Computed values

La2Sn3Bi3 (Pmmm, #47) was studied in r2SCAN+rVV10, where its plasma frequency equals 6.34 eV, its RMS Fermi velocity equals 8.10 ×10⁵ m/s, its figure of merit ρ_0λ equals 10.7 ×10⁻¹⁶ Ω m², its lowest plasma frequency ω_p equals 5.69 eV, its maximum plasma frequency equals 6.88 eV and its resistivity × MFP along the best axis equals 9.37 ×10⁻¹⁶ Ω m². Within r²SCAN, the (0001) surface of Cu4TiTe4 (R3m, #160) is found to have an E_surf of 0.47 J/m^2. PtIn8O8 (Fm-3m, #225) was studied in r²SCAN, where its average Bader volume per Pt atom equals 27.6 Å3, its average Bader volume per In atom equals 16.4 Å3 and its average Bader volume per O atom equals 13.8 Å3. Within r²SCAN, zinc metavanadate (P-1, #2) (remark: without LO-TO splitting) is found to have a highest-frequency Γ mode without LO–TO splitting of 1015 cm⁻¹. When ZnV2O6 (C2/m) is measured, the highest zone-centre phonon is 914 cm⁻¹ (powder, Raman). Within PBEsol, NaLi3Sr2S4 (Cm) is found to have a hole effective mass (harmonic mean over directions) of 0.711 m₀, a Voigt–Reuss–Hill shear modulus of 27.25 GPa, a Young's modulus E in the Hill approximation of 67.74 GPa, a Poisson's ratio ν_H in the Hill approximation of 0.243 and a longitudinal acoustic velocity (polycrystalline average) of 5.412 km s⁻¹. KO2Cl (Cmcm, #63) was studied in PBEsol (remark: doubtful: two programs disagree under PBEsol), where its lowest zone-center optical phonon frequency (negative if imaginary) equals -45.21 cm⁻¹. Er2Co2Al (Immm, #71) was studied in r²SCAN (remark: 4f moments left out), where its logarithmic volume derivative of the magnetic moment equals 3.54 and its hydrostatic bulk modulus equals 88.4 GPa. Within r2SCAN+U, CaV3O8 (C2/m, #12) is found to have a ratio of bulk to shear moduli (K/G) of 1.71, a P-wave velocity V_P of 6.09 km s⁻¹, a transverse sound velocity of 3.49 km s⁻¹, a mean sound velocity v_m of 3.88 km s⁻¹, a Debye characteristic temperature of 488 K and a minimum lattice thermal conductivity κ_min of 1.3 W/(m K). Within r²SCAN, tarbuttite (zinc hydroxyphosphate) is found to have a slope of E_g(T) at 300 K from lattice expansion alone of -0.06 meV/K, a lattice expansion contribution to the zero-point renormalization of the band gap of -20 meV and a ΔE_g(300 K) from thermal expansion (incl. zero-point) of -28 meV. Within r²SCAN, Nb2W8Mo (C2/m, #12) is found to have an atomic volume of 16.2 A^3/atom. Ca3MgAu2 (Immm, #71) was studied in r²SCAN, where its unscreened Drude plasma energy equals 3.86 eV, its unscreened plasma energy (minimum over polarisation directions) equals 2.51 eV, its first (lowest) plasmon energy equals 3.71 eV, its spectral width of the transmission window above the plasmon equals 0.00 eV, its −ε_1/ε_2 at 633 nm equals 0.75 and its α_s (opaque sample) equals 30 %. Within HSE06, MgCdSe2 (Pna2_1, #33) is found to have a calculated bandgap energy of 2.60 eV. Within r²SCAN, HfMnPd6 (P4/mmm, #123) is found to have a magnetization M of 0.57 μB/atom. Within r2SCAN with HSE06 band edges, interstitial F in Ca5(BO3)3F (Cm) (in the growth that favours it most) (remark: further charges may be stable) is found to have a midgap formation energy of 0.57 eV. Hf3Zr3CN (P312) (2 + 2 superlattice) was studied in r²SCAN, where its ΔH_f equals -0.79 eV per atom. Within r²SCAN, SrCaYBiO6 (P-4n2, #118) is found to have a calculated smallest direct gap including spin–orbit coupling (SOC) of 2.99 eV.